Within r2SCAN shifted to the HSE06 gap, NpZnLi4O6 (space group C2, monoclinic) is found to have an index of refraction at 589 nm almost perpendicular to the ab-plane of 1.99, a refractive index along the b axis at 589 nm of 2.05 and an index of refraction at 8° to the a-axis for a wavelength of 589 nm of 2.07. Within r2SCAN+rVV10, SnZrMgO4 (space group Pnma, orthorhombic) is found to have a density of 5.67 g cm⁻³ and an atomisation energy per atom of 6.02 eV per atom. In6AgLa (space group Cmmm, orthorhombic) was studied in r²SCAN, where its ρλ along the worst axis equals 17.0 ×10⁻¹⁶ Ω m². Within PBE0, the (N_O–Y_Hf) defect complex in hafnon (HfSiO4) (remark: the host may rearrange around N_O–Y_Hf(+1)) is found to have a binding energy of the complex for (N_O–Y_Hf)^{+} from N_O^{2+} + Y_Hf^{-} (positive if bound) of 0.83 eV. ThLa3Si8 (space group P6/mmm, hexagonal) (spin-orbit: if heavy) was studied in Eliashberg theory (on r2SCAN's linear response, with PBEsol's spin-orbit correction), where its isotropic Eliashberg T_c equals 9.5 K, its superconducting transition temperature from anisotropic Eliashberg theory in r2SCAN, including any correction for spin-orbit coupling equals 10.0 K, its electron-phonon coupling strength equals 0.90, its Allen-Dynes logarithmic average frequency ω_ln (r2SCAN, any SOC correction included) equals 17.9 meV, its Sommerfeld coefficient γ (r2SCAN, SOC-corrected where applicable) equals 34.68 mJ/(mol K²) and its clean-limit λ_L (r2SCAN, SOC-corrected where applicable) equals 52 nm. Within r²SCAN, ZnAuSb (space group F-43m, cubic) is found to have a D(E_F) with spin-orbit interaction of 0.25 per eV per atom. When unstrained MgGeO3 (Pbca) is measured, the optical gap is 5.68 eV (polycrystal, 295 K, diffuse reflectance). MgGeO3 (space group P2_1/m, monoclinic) (biaxially strained by +3.6% in the (001) plane, cell otherwise fixed) was studied in LDA, where its calculated band-gap energy equals 2.97 eV. Cu2Co (space group Cmcm, orthorhombic) was studied in r²SCAN, where its closest Co–Co contact distance equals 2.47 Å and its closest Cu–Cu contact distance equals 2.49 Å. Experimentally, VOCl (Pmmn) has a band gap of 2.0 eV. VOCl (space group Pmmn, orthorhombic) was studied in HSE06, where its calculated smallest direct gap equals 3.12 eV. Pd2YLa (space group P2_1/m, monoclinic) was studied in r²SCAN, where its La 5d electron count per atom (filled states) equals 2.1, its band center ε_5d − E_F of occupied La states equals -2.13 eV, its La 4f electron count per atom (filled states) equals 0.2, its band center ε_4f − E_F of occupied La states equals -2.29 eV, its Y 4d electron count per atom (filled states) equals 1.9 and its band center ε_4d − E_F of occupied Y states equals -2.28 eV. Sc6PtO12 (space group R-3, rhombohedral) was studied in r²SCAN, where its calculated band-gap energy equals 0.00 eV. Within r2SCAN+SOC, holes in Ag2B2Se3S (space group C2, monoclinic) is found to have an absolute Seebeck coefficient S(T = 600 K) at doping level N = 1e+18 cm⁻³ of 742 uV/K, an absolute Seebeck coefficient S(T = 600 K) at doping level N = 1e+19 cm⁻³ of 544 uV/K, an absolute Seebeck coefficient S(T = 600 K) at doping level N = 1e+20 cm⁻³ of 349 uV/K and an absolute Seebeck coefficient S(T = 600 K) at doping level N = 1e+21 cm⁻³ of 170 uV/K. Ir3GdO6 (space group C2/m, monoclinic) was studied in HSE06, where its calculated band-gap energy equals 3.29 eV. Within r²SCAN, a (111)-oriented PtIr2Ge7 surface (space group I4/mmm, tetragonal) is found to have a work function Φ of 4.52 eV. Within r2SCAN shifted to the HSE06 gap, Li4P2O8·4H2O (space group P2_1/c, monoclinic) is found to have a long-wavelength refractive index of 1.50, an ε_inf of 2.25, a n(589 nm) of 1.51, a long-wavelength birefringence of 0.051, a birefringence value (Δn) at λ = 589 nm of 0.055 and a V_d of 78. Within r²SCAN, Cd2ZnAlSi2As5S (space group P1) is found to have a net spin moment of 0.00 Bohr magnetons per atom. VNbSb4 (space group Cm, monoclinic) was studied in r²SCAN (remark: With all its spins parallel, the crystal lies 1.0 meV per spin above this order in r2SCAN, which is far less than in the model. So its spins don't follow the model, and none of these values can be relied on), where its Curie-Weiss temperature θ_CW equals -129 K. Within PET-MAD-S 1.6 (machine-learned potential), Nb4TiTaGe4 (space group P4/m, tetragonal) ((110) biaxial strain, ε = +2.25%) is found to have a volume per atom of 17.0 Å3/atom. Experiment gives CoCr0.25Ga0.75 (alloy) a saturation moment per atom of 0.35 μB (0 K, quenched, bulk magnetic measurements). Within LDA, Ga3Co4Cr (space group P4/mmm, tetragonal) is found to have a net spin moment of 0.40 Bohr magnetons per atom. The (001) surface of SrRuIrAs2 (space group I-4m2) (ending in half a plane of Sr over As) was studied in r²SCAN, where its work function Φ equals 1.47 eV. Sr5Ge2Te2 (space group Cmce, orthorhombic) was studied in r2SCAN+rVV10 shifted to the HSE06 gap, where its long-wavelength refractive index equals 3.01, its ε_inf equals 9.06, its n(589 nm) equals 3.86, its long-wavelength birefringence equals 0.148, its birefringence value (Δn) at λ = 589 nm equals 0.391 and its direct absorption onset at α = 1 μm⁻¹ equals 1.38 eV. Fe2ZnK3F9 (space group C2, monoclinic) was studied in r2SCAN+U, where its average QTAIM atomic volume of K equals 18.1 Å3, its average QTAIM atomic volume of Zn equals 8.3 Å3, its average QTAIM atomic volume of Fe equals 9.2 Å3 and its average QTAIM atomic volume of F equals 13.9 Å3. Within r2SCAN with HSE06 band edges, Ca vacancy in Ca5P8 (space group C2/m) (site 2a at 0 0 0, in the growth that favours it most) is found to have a formation energy in the -2 charge state with the Fermi level at the valence band maximum of 3.90 eV. Within PBEsol, BaSiP2O8 (space group C2/m, monoclinic) (uniaxially strained by -1% along [010]) is found to have a total (electronic + ionic) dielectric constant of 8.7.